First-principles data

compound & space group & system & method & remark & result & experimental value \\
\hline
Ba2Cu2MnO2Se2 & I4/mmm & - & AM05 & - & net magnetic moment 0.47 μB/atom & - \\
Ti$_{3}$GaC (titanium gallium carbide) & Pm$\bar{3}$m, No. 221 & +1.5% biaxial strain in the (001) plane & r2SCAN & - & density 5.127 g/cm³; mean distance to the nearest neighbour 2.255 Å; shortest distance from Ti to its first shell of neighbours 2.061 Å; longest distance from Ti to its first shell of neighbours 2.104 Å; strain normal to the (001) plane -0.602 % & - \\
ordered Zn$_{0.2}$Cd$_{0.8}$Se & I$\bar{4}$, No. 82 & - & PET-OMAD-S (machine-learned potential) & - & lowest optical phonon at the zone centre (negative if imaginary) 48.58 cm⁻¹ & - \\
RbBaSrO$_{6}$Br & R3m, No. 160 & on the lattice of RbBaSrO6I & PBEsol & - & lowest optical phonon at the zone centre (negative if imaginary) 28.41 cm⁻¹ & - \\
bixbyite In$_{2}$O$_{3}$ & - & F-F pair ($\mathrm{F_{i}}$–$\mathrm{F_{O}}$) & r2SCAN & F_i can rearrange into a lower defect & binding energy (positive if they attract) (F_O(+1) + F_i(-1) → F_O–F_i(0)) 0.87 eV & - \\
MoTe$_{2}$ (molybdenum telluride) & P$\bar{6}$m2, No. 187 & - & GW (G0W0@r2SCAN) & - & calculated least direct gap 1.33 eV; quasiparticle weight at valence top 0.73; quasiparticle weight at conduction bottom 0.74; calculated band gap with spin-orbit coupling 1.10 eV; calculated least direct gap with spin-orbit coupling 1.23 eV & MoTe2 (P63/mmc): smallest direct gap = 1.06 eV (roughly, as the A exciton's energy, at an unstated temperature, by spectroscopic ellipsometry, on exfoliated multilayer flakes); MoTe2 (phase not stated): band gap = 1.0 eV (bulk) \\
yttrium titanium boride YTiB4 & Pmmm, #47 & 1:1 superlattice & PBEsol & - & phonon-limited resistivity at 300 K 13.7 μΩ cm & - \\
TiGeO4 & P21 & 2 + 2 superlattice & HSE06 & doubtful & hole mass (harmonic mean over directions) 2.274 m_e & - \\